chalcopyrite CuInSe2: calculated and measured properties

Entropy at 300 K. Calculations give 159 J/(K mol CuInSe2) with DFT (r2SCAN), 162.2 J/(K mol CuInSe2) with PET-OMAD-S (machine-learned potential) and 158.7 J/(K mol CuInSe2) with DFT (PBEsol). Experiment gives 158.2 J/(mol K) (standard entropy, 298.15 K, adiabatic calorimetry) and 163 J/(mol K) (standard entropy, 298 K, EMF).

Lattice constant a. Calculations give 5.903 Å with rVV10, 5.827 Å with hybrid DFT (HSE06), 5.862 Å with optB88-vdW, 5.797 Å with revTPSS, 5.791 Å with vdW-DF-cx, 5.869 Å with DFT (PBE), 5.782 Å with AM05, 5.822 Å with PBE0, 5.771 Å with r2SCAN+D3, 5.701 Å with DFT-LDA, 5.925 Å with BEEF-vdW, 5.804 Å with DFT (r2SCAN), 5.824 Å with optB86b-vdW and 5.767 Å with DFT (PBEsol). Measurements give 5.784 Å (tetragonal).

Cohesive energy. Calculations give 3.21 eV/atom with DFT (PBE), 3.4 eV/atom with DFT (r2SCAN) and 3.58 eV/atom with r2SCAN+rVV10. In the lab it is 3.239 eV per atom (heat of atomization).

Young's modulus. Calculations give 54.39 GPa with PET-OMat-S (machine-learned potential), 46.7 GPa with vdW-DF2, 63.1 GPa with PBE0, 54.7 GPa with rev-vdW-DF2, 53.99 GPa with PET-OMAD-S (machine-learned potential), 65.33 GPa with DFT-LDA, 62 GPa with DFT (r2SCAN), 60.29 GPa with DFT (PBEsol), 62.4 GPa with hybrid DFT (HSE06), 57 GPa with PBE+D3, 57.2 GPa with DFT (PBE), 55 GPa with vdW-DF3-opt2, 61.6 GPa with LAK and 62.2 GPa with AM05. In the lab it is 68.8 GPa (chalcopyrite, ultrasound).

Shear modulus. Calculations give 22.49 GPa with DFT (PBEsol), 24.5 GPa with r2SCAN0, 24.36 GPa with DFT-LDA, 20.3 GPa with optB86b-vdW, 23.9 GPa with PBE0, 23.9 GPa with SCAN, 20.1 GPa with optB88-vdW, 21.6 GPa with DFT (PBE), 23.7 GPa with hybrid DFT (HSE06), 23.3 GPa with r2SCAN+D3, 23.4 GPa with B3LYP, 20.2 GPa with revPBE+D3, 21.2 GPa with PBE+D3 and 23.14 GPa with DFT (r2SCAN). Experiment gives 21.81 GPa (polycrystal, 295 K, from pulse-echo speeds of sound).

Debye temperature. Calculations give 236.5 K with DFT-LDA, 219 K with PBE+D3, 215 K with revTPSS, 204 K with vdW-DF2, 231.8 K with DFT (r2SCAN), 222 K with DFT (PBE), 238 K with r2SCAN0, 215 K with optB86b-vdW, 234 K with hybrid DFT (HSE06), 237 K with r2SCANh, 228.1 K with DFT (PBEsol), 236 K with PBE0, 233 K with LAK and 214 K with revPBE+D3. Experiment gives 222 K (limit T to 0 K), 243.7 K (polycrystal, from elastic constants, pulse-echo overlap sound velocities) and 221.9 K (chalcopyrite).

Poisson's ratio. Calculations give 0.319 with PBE0, 0.326 with AM05, 0.329 with SCAN, 0.34 with DFT (PBEsol), 0.328 with r2SCANh, 0.341 with DFT-LDA, 0.321 with DFT (PBE), 0.318 with hybrid DFT (HSE06), 0.293 with BLYP, 0.343 with optB86b-vdW, 0.337 with r2SCAN+D4, 0.319 with BEEF-vdW, 0.348 with vdW-DF-cx and 0.316 with vdW-DF2. Measurements give 0.35 (polycrystal, 295 K, from pulse-echo speeds of sound).

Transverse speed of sound. Calculations give 2.09 km/s with LAK, 2.03 km/s with DFT-LDA, 1.89 km/s with vdW-DF2, 2.018 km/s with DFT (r2SCAN), 1.972 km/s with DFT (PBEsol), 1.97 km/s with MS2, 1.93 km/s with PBE+D3, 2.01 km/s with r2SCAN+D4, 1.98 km/s with DFT (PBE), 2.02 km/s with AM05, 2.01 km/s with r2SCAN+D3, 1.91 km/s with optB88-vdW, 1.9 km/s with vdW-DF-cx and 2.04 km/s with SCAN. Experiment gives 2.1 km/s (diamond-like, literature experiment) and 1.982 km/s (polycrystal, 295 K, ultrasonic pulse-echo).

Highest zone-center phonon (calculated without LO-TO splitting). Calculations give 204.9 cm⁻¹ with N12, 197.2 cm⁻¹ with PET-OMat-S (machine-learned potential), 224.8 cm⁻¹ with revPBE+D3, 210.6 cm⁻¹ with DFT (PBEsol), 214.4 cm⁻¹ with MACE-MPA-0+D3(BJ) (machine-learned potential), 197.5 cm⁻¹ with MACE-MPA-0 (machine-learned potential), 215 cm⁻¹ with r2SCAN+D4, 219.9 cm⁻¹ with PBE+D4, 210.6 cm⁻¹ with DFT (r2SCAN), 220.4 cm⁻¹ with DFT-LDA, 212.1 cm⁻¹ with SG4, 207.8 cm⁻¹ with PET-OMAD-S (machine-learned potential), 212.3 cm⁻¹ with PET-OMat-S+D3(BJ) (machine-learned potential) and 196.9 cm⁻¹ with DFT (PBE). In the lab it is 212 cm⁻¹ (unpolarised far-infrared reflectivity).

Lattice constant c. Calculations give 11.58 Å with HSEsol, 11.92 Å with revPBE, 11.91 Å with B3LYP, 11.66 Å with vdW-DF-cx, 12.07 Å with BLYP, 11.6 Å with DFT (PBEsol), 11.71 Å with PBE0, 11.67 Å with DFT (r2SCAN), 11.72 Å with vdW-DF3-opt2, 11.81 Å with DFT (PBE), 11.62 Å with AM05, 11.73 Å with optB86b-vdW, 11.47 Å with DFT-LDA and 11.72 Å with hybrid DFT (HSE06). In the lab it is 11.564 Å (chalcopyrite) and 11.642 Å.